Calculated properties

SCAN gives the zirconium platinum germanide ZrPtGe (#216) a calculated band gap of 1.48 eV.

DFT (PBEsol) gives antifluorite dimagnesium stannide (#225) ((001) plane strained biaxially by +3%) a lowest optical phonon at the zone centre (negative if imaginary) of 175.7 cm⁻¹.

r²SCAN+rVV10 gives intermetallic Cs2KBi (#194) a density of 4.13 g/cm³, an energy above competing phases of 11 meV/atom and a cohesive energy of 1.79 eV/atom.

DFT (PBE) gives ordered LiI0.75Cl0.25 (#221) a shear modulus (Hill average) of 13.10 GPa, a Young's modulus (Hill average) of 32.64 GPa, a highest zone-centre vibration of the computed cell of 200.1 cm⁻¹, a Poisson's ratio (Hill average) of 0.245, a longitudinal speed of sound in a polycrystal of 3.256 km/s and a transverse speed of sound in a polycrystal of 1.891 km/s.

DFT (PBEsol) predicts that magnesium germanium nitride (MgGeN2) (#166) has a lowest optical phonon at the zone centre (negative if imaginary) of 213.6 cm⁻¹.

r2SCAN meta-GGA gives cristobalite-type boron orthophosphate (#82) (remark: doubtful: it includes the strain energy of another functional's geometry) a formation energy of -2.53 eV/atom.

r²SCAN+U+rVV10 predicts that the potassium iron bromide KFeBr4 (#121) has a density of 3.31 g/cm³.

r2SCAN meta-GGA predicts that Li2GeO3 (Cc) (remark: without LO-TO splitting) has a highest zone-center phonon of 809 cm-1.

Measurements on unstrained SrSe (Fm-3m) find a volume of 30.23 Å³/atom (diffraction). DFT (PBEsol) gives B1 strontium monoselenide ((001) plane strained biaxially by -1.5%) a volume of 29.1 Å³/atom.

When MnSO4 (Cmcm) is measured, the ordered moment is 4.8 μB (for Mn, at 4.2 K, by neutron diffraction, on a polycrystal). r²SCAN+U predicts that manganous sulfate (MnSO4) (#62) has a largest atomic moment of 4.24 μB, a magnetisation of 0.00 T and a lead of parallel spins over the best other order of -9.1 meV per magnetic atom.

Measurements on CsAgBr2 (Cmcm) find a volume of 33.86 Å³/atom (diffraction). optB86b-vdW predicts that the cesium silver bromide CsAgBr2 (#63) has a volume of 33.2 Å³/atom.

MACE-MPA-0 (machine-learned potential) predicts that the titanium bismuth aluminum oxide TiBiAl2O6 (#155) has a lowest optical phonon at the zone centre (negative if imaginary) of -244.5 cm⁻¹.

PW91 gives Cu3Au-type Pt3Zn a density of states within about 0.2 eV of the Fermi level of 0.849 states/eV per atom and a mean Fermi velocity of 4.500 10⁵ m/s.

r²SCAN+rVV10 predicts that the calcium aluminum selenide CaAl2Se4 (#82) has a magnetic moment of 0.00 μB/atom.

DFT (PBE) gives ordered W0.5Mo0.5(100) surface (#65) (film thickness 6.4 Å) a work function of 3.99 eV.

PET-OMat-S (machine-learned potential) gives the molybdenum vanadium carbide MoVC (#156) a lowest optical phonon at the zone centre (negative if imaginary) of 199.2 cm⁻¹.

In the lab, LiZnP (F-43m) at ambient pressure shows a highest zone-centre phonon of 363 cm⁻¹ (Raman scattering). DFT (PBEsol) gives half-Heusler lithium zinc phosphide (under an applied pressure of 8 GPa) (remark: without LO-TO splitting) a highest zone-center phonon of 434 cm-1.

DFT (PBEsol) predicts that CsZnPS4 (I-4) has a lowest optical phonon at the zone centre (negative if imaginary) of 12.99 cm⁻¹.

r²SCAN+U predicts that Li4Co3CrO8 (R-3m) has a density of 4.90 g/cm³ and an energy above competing phases of 5 meV/atom.

r2SCAN meta-GGA predicts that NaMgSCl7 (#146) has a density of 1.62 g/cm³, an energy above competing phases of 85 meV/atom and a cohesive energy of 2.60 eV/atom.

DFT (PBEsol) predicts that antifluorite dirubidium sulfide (under an applied pressure of 6 GPa) has a calculated smallest direct gap of 3.076 eV.

PBE+SOC predicts that InAlP2 (P3m1) (-1.6% biaxial strain in the (0001) plane) has an electron effective mass of 0.37 m_e.

r²SCAN+U gives KMn4NCl6 (#28) a formation energy of -1.45 eV/atom.

Experimentally, GaAs (F-43m) has a volume of 22.59 Å³/atom (diffraction). r²SCAN+rVV10 gives zinc-blende gallium monoarsenide a volume of 22.5 Å³/atom.

DFT (PBE) gives CeNi4B (P6/mmm) a magnetic moment of 0.00 μB/atom.

r2SCAN meta-GGA predicts that the lithium strontium nitride Li4SrN2 (#47) has a magnetic moment of 0.00 μB/atom.

In experiments on K (Im-3m), the resistivity is 6.29 μΩ cm (bcc, 273 K). r2SCAN meta-GGA predicts that body-centered cubic elemental potassium has a resistivity at 300 K of 3.4 μΩ cm.

VASP (RPBE) gives the Pt3Ag layer on the (111) face of rhodium held at 100 °C a d-band centre of -2.26 eV, a lowest exchange energy with the second layer of 0.44 eV, a M-CO stretch of atop CO of 474 cm⁻¹, a desorption temperature of 298 K and a CO coverage of 0.25 ML.

r2SCAN meta-GGA predicts that SrSn(CO3)2 (R3m) has a calculated band gap of 2.98 eV.

Experiment gives unstrained Al (fcc, Fm-3m) a resistivity of 2.65 μΩ cm (300 K). DFT (PBEsol) gives Al (Fm-3m) (-1% biaxial strain in the (110) plane) (remark: doubtful: the k-mesh, or the interpolation on it, may be too coarse) a resistivity at 300 K of 2.3 μΩ cm.

Boltzmann equation in r²SCAN+rVV10 predicts that BaMg2Sb2 (P-3m1) has a mean lattice thermal conductivity in r2SCAN with dispersion forces at 300 K of 7.46 W/(m K).

In experiments on CuFeO2 (R-3m), the density is 5.52 g/cm³ (delafossite, synthetic). r2SCAN meta-GGA predicts that delafossite CuFeO2 (R-3m) has a density of 5.55 g/cm³ and a cohesive energy of 4.78 eV/atom.